Simulation summary

ZrN (P-62m), +2.4% biaxial strain in the (0001) plane by DFT (LDA) => average volume per atom 13 Å³ per atom; vs lab value: unstrained ZrN (Fm-3m): volume = 11.99 Å³/atom (diffraction)
PbB4O7 (Pmn2_1) by DFT-HSE06 => average volume per atom 9 Å³ per atom; vs lab value: volume = 8.58 Å³/atom (293 K, diffraction)
CeCoSb3 (Pbcm) by DFT-r2SCAN => average volume per atom 24 Å³ per atom
Al3P2N (P-4m2) by DFT-PBEsol => average volume per atom 16 Å³ per atom